Si2Ge3C (P3m1)
functional: r²SCAN+SOC
cell volume per atom: 18 Å^3/atom

VMo4N4 (I4/m)
functional: DFT (r2SCAN)
cell volume per atom: 10 Å^3/atom

Fe2Mn3Si3 (P63/mcm)
functional: DFT (r2SCAN)
cell volume per atom: 12 Å^3/atom

GeSiC2 (P-4m2), +2.4% (001) biaxial strain
functional: PET-OMAD-S (machine-learned potential)
cell volume per atom: 11 Å^3/atom

Ag4SSe (P4mm)
functional: DFT-PBEsol
cell volume per atom: 22 Å^3/atom

HfAg2Cs2S4 (C222)
functional: MACE-MPA-0 (machine-learned potential)
cell volume per atom: 31 Å^3/atom

AlAgSiTe4 (I-4), +2.4% [001] uniaxial strain
functional: SCAN+rVV10
cell volume per atom: 30 Å^3/atom

Al4Pt3IrY2 (P-4m2)
functional: DFT (r2SCAN)
cell volume per atom: 18 Å^3/atom

Re3La2B7 (Pcca)
functional: DFT (r2SCAN)
cell volume per atom: 13 Å^3/atom
experiment: volume = 12.64 Å³/atom (diffraction)

TlSrB2O6 (R-3)
functional: DFT (r2SCAN)
cell volume per atom: 13 Å^3/atom

RhY2Si3 (Fmmm)
functional: DFT (r2SCAN)
cell volume per atom: 19 Å^3/atom

Fe6Ga (R-3m)
functional: DFT (r2SCAN)
cell volume per atom: 12 Å^3/atom

MoK2O4 (C2/m)
functional: hybrid DFT (HSE06)
cell volume per atom: 19 Å^3/atom
experiment: volume = 18.21 Å³/atom (diffraction)

LaCN2F (P21/m)
functional: SCAN+rVV10
cell volume per atom: 13 Å^3/atom

BiY3O6 (R-3)
functional: DFT (r2SCAN)
cell volume per atom: 16 Å^3/atom

Fe5Si (P-62m), +1% (0001) biaxial strain
functional: BLYP
remark: doubtful
cell volume per atom: 12 Å^3/atom

AuAgRb2S2 (P-6m2)
functional: DFT-PBEsol
cell volume per atom: 26 Å^3/atom

CrSc2Cs3Te6 (C2/m)
functional: r²SCAN+rVV10
cell volume per atom: 34 Å^3/atom

MoNb4S10 (R3m)
functional: r²SCAN+rVV10
cell volume per atom: 19 Å^3/atom

klockmannite CuSe
functional: r²SCAN+D4
cell volume per atom: 20 Å^3/atom
experiment: volume = 19.31 Å³/atom (diffraction)

Co5Fe3 (Cmmm)
functional: DFT (r2SCAN)
cell volume per atom: 11 Å^3/atom

Rh3ScGe2 (Imma)
functional: DFT (LDA)
cell volume per atom: 16 Å^3/atom

SnLaS (P4/nmm)
functional: r²SCAN+rVV10
cell volume per atom: 26 Å^3/atom

TaLaO4 (Cmc21), -1.2% (010) biaxial strain
functional: DFT-PBEsol
cell volume per atom: 13 Å^3/atom
experiment: unstrained TaLaO4 (Cmc21): volume = 13.61 Å³/atom (diffraction)